- MoSc2 in C2/m, monoclinic: r2SCAN bulk modulus 81 GPa
- Sn(110)/BaF2(111) stack, lattice match 3: r2SCAN+rVV10 with HSE06 band edges (remark: this method failed a lab check: a barrier's change between two metals on one substrate) electron barrier 3.77 eV, hole barrier 5.06 eV
- CrGeTe3 in Fdd2, orthorhombic: r2SCAN+rVV10 net moment 0.60 μB/atom; vs observed: CrGeTe3 (layered van der Waals honeycomb, R-3): saturation moment per atom 0.6 μB (single crystal, 2 K, isothermal magnetization)
- CaMg3Sc2Ag6 in I4mm: r2SCAN+D3(BJ)-ATM density of states within about 0.4 eV of the Fermi level 0.489 states/eV per atom, energy of mixing from Ca2ScAg3 and Mg2ScAg3 in the P4/mmm structure 12.98 meV/atom